Computed values

crystal & symmetry & case & method & remark & calculated band-gap energy [eV] & lab value \\
\hline
intermetallic VRhSn & F4̄3m & - & GLLB-SC & - & 0.9 & - \\
ordered Mg₀.₂₅Hg₀.₇₅S & P4̄3m & - & hybrid DFT (HSE06) & - & 1.4 & - \\
BaAg₂GeTe₄ & I4̄2m & - & hybrid DFT (HSE06) & - & 0.3 & - \\
BiAlO3 & R-3 & - & hybrid DFT (HSE06) & - & 4.1 & - \\
KNO₃ phase IV & - & - & hybrid DFT (HSE06) & - & 5.4 & - \\
HfSeHBr & R3m & - & rev-vdW-DF2 & - & 1.9 & - \\
gold copper tin antimonide Au₂Cu₂SnSb & I4mm & (001)-plane biaxial strain: +1% & DFT (r2SCAN) & - & 0.0 & - \\
intermetallic Ti₂In₃ & P4/m & - & PBEsol+DMFT & - & 0.0 & - \\
tantalum niobium antimonide Ta₂NbSb & P4₂/mmc & - & hybrid DFT (HSE06) & - & 0.0 & - \\
holmium zirconium sulfide Ho₂ZrS₅ & Pnma & - & hybrid DFT (HSE06) & 4f levels left out & 2.0 & - \\
hafnium palladium aluminum silicide Hf₆Pd₁₆AlSi₆ & Fm3̄m & - & DFT (r2SCAN) & - & 0.0 & - \\
MgMn2(PO4)2 & C2 & - & hybrid DFT (HSE06) & - & 4.2 & - \\
CdSnSiO₅ & C2/c & at a pressure of 8 GPa & hybrid DFT (HSE06) & - & 4.5 & - \\
Cu4AlGa3Te8 & P1 & - & hybrid DFT (HSE06) & - & 1.1 & CuAl0.25Ga0.75Te2 (alloy, I-42d): band gap 1.34 eV (nanostructure) \\
aluminum tin telluride Al₂SnTe₄ & I4 & - & hybrid DFT (HSE06) & - & 1.7 & - \\
sodium thallium palladium fluoride NaTlPdF₆ & P4₂nm & - & hybrid DFT (HSE06) & - & 3.3 & - \\